DFT results

Task: estimate the r²SCAN and r²SCAN+rVV10 result for InAsS3 (Cmc21) (remark: signs depend on the cell's orientation).
Answer: Pockels coefficient r51 -27.4 pm/V, Pockels coefficient r33 6.72 pm/V, Pockels coefficient r13 -3.20 pm/V, Pockels coefficient r23 1.40 pm/V and Pockels coefficient r42 0.98 pm/V

Q: What does HSE06 give for LiTlDyCl₅ (C2/c, No. 15) (remark: 4f levels left out)?
A: The theoretical band gap Eg is 5.27 eV.

Task: estimate the r²SCAN+rVV10 result for non-crystalline Ge₁₈Se₁₀Te₇₂ (remark: a learned potential made the glass).
Answer: mass density (ρ) 5.314 g/cm³, modulus of elasticity 18.940 GPa, ⟨CN⟩ 2.492, mean bond length 2.682 Å and formation energy per atom (E_form) 0.048 eV/atom

Task: estimate the r2SCAN result for Sc₆FeCo (I4/mmm, No. 139).
Answer: interband contribution to ε2 at 0.5 eV 30, interband contribution to ε2 at 0.75 eV 38, interband contribution to ε2 at 1 eV 37, interband contribution to ε2 at 1.25 eV 25, interband contribution to ε2 at 1.5 eV 21 and interband contribution to ε2 at 2 eV 13

Q: What does r2SCAN give for a-Co₂₈Fe₆₀Zr₁₂ (remark: a learned potential made the glass)?
A: The harmonic lattice specific heat CV at 500 K is 0.398 J/(g K) and the harmonic lattice specific heat CV at 600 K is 0.401 J/(g K).

Q: What does r2SCAN give for La2Co2O3Se2 (I4/mmm)?
A: The volume is 17.0 Å3/atom.
In the lab, it shows a volume of 16.84 Å³/atom (300 K, diffraction).

Task: estimate the r2SCAN result for TiCuP₂ (P4/nmm, No. 129).
Answer: Ti 3d contribution to N(EF) in states per eV per Ti atom 0.90, Cu 3d contribution to N(EF) in states per eV per Cu atom 0.067 and P 3p contribution to N(EF) in states per eV per P atom 0.12

Task: estimate the r²SCAN + SOC result for mobile holes (h⁺) in SrGa₂O₄ (P2₁/c, No. 14) (remark: The holes are so heavy that they may hop rather than move in bands, which the calculation assumes).
Answer: absolute Seebeck coefficient S(T = 300 K) at doping level N = 1e+18 cm⁻³ 751 μV K⁻¹, absolute Seebeck coefficient S(T = 300 K) at doping level N = 1e+19 cm⁻³ 553 μV K⁻¹, absolute Seebeck coefficient S(T = 300 K) at doping level N = 1e+20 cm⁻³ 356 μV K⁻¹ and absolute Seebeck coefficient S(T = 300 K) at doping level N = 1e+21 cm⁻³ 171 μV K⁻¹

Task: estimate the r2SCAN result for ScMn₃Rh₄ (Im3̄m, No. 229).
Answer: interband contribution to ε2 at 3 eV 15 and interband contribution to ε2 at 5 eV 12

Q: What does r²SCAN+rVV10 give for C₂H₅O₅P (P2₁2₁2₁, No. 19)?
A: The Vzz(P) is -2.73 ×10²¹ V/m² and the P-site field-gradient asymmetry parameter is 0.77.

Task: estimate the r²SCAN+U+rVV10 result for V3Br8 (R-3m).
Answer: Vzz(V) -3.13 ×10²¹ V/m², V-site field-gradient asymmetry parameter 0.01, magnitude of the V quadrupole coupling constant 3.94 MHz and V NQR frequency ν_NQR (highest line) 0.843 MHz

Q: What does r²SCAN+U give for NiFe₂V₃(PO₄)₆ (P1, No. 1)?
A: The bulk modulus K is 141 GPa.

Q: What does r2SCAN give for Cr₂Te₄O₁₁ (P2₁, No. 4)?
A: The volume is 15.1 Å3/atom.
In experiments on Cr2Te4O11 (P21/c), the volume is 14.93 Å³/atom (diffraction).

Task: estimate the r2SCAN result for Pd₂MnAl (P4/mmm, No. 123).
Answer: interband contribution to ε2 at 3 eV 13 and interband contribution to ε2 at 5 eV 6.9

Q: What does r2SCAN give for cubic spinel Ge₂SiN₄ ((111) in-plane biaxial strain of +3%)?
A: The lowest optical-branch frequency at the BZ center (negative for an imaginary mode) is 135.3 1/cm, the mean phonon thermal conductivity κph at a temperature of 300 K is 26.78 W/(m·K), the phonon thermal conductivity perpendicular to the c-axis at room temperature is 25.05 W/(m·K), the c-axis lattice thermal conductivity at room temperature is 30.23 W/(m·K) and the direction-averaged lattice contribution to the thermal conductivity at room temperature with every element isotopically pure is 27.99 W/(m·K).

Q: What does HSE06 give for K₂Zn(NH₂)₄ (P2₁/c, No. 14)?
A: The theoretical minimum direct band gap is 3.73 eV and the theoretical band gap including spin-orbit coupling is 3.73 eV.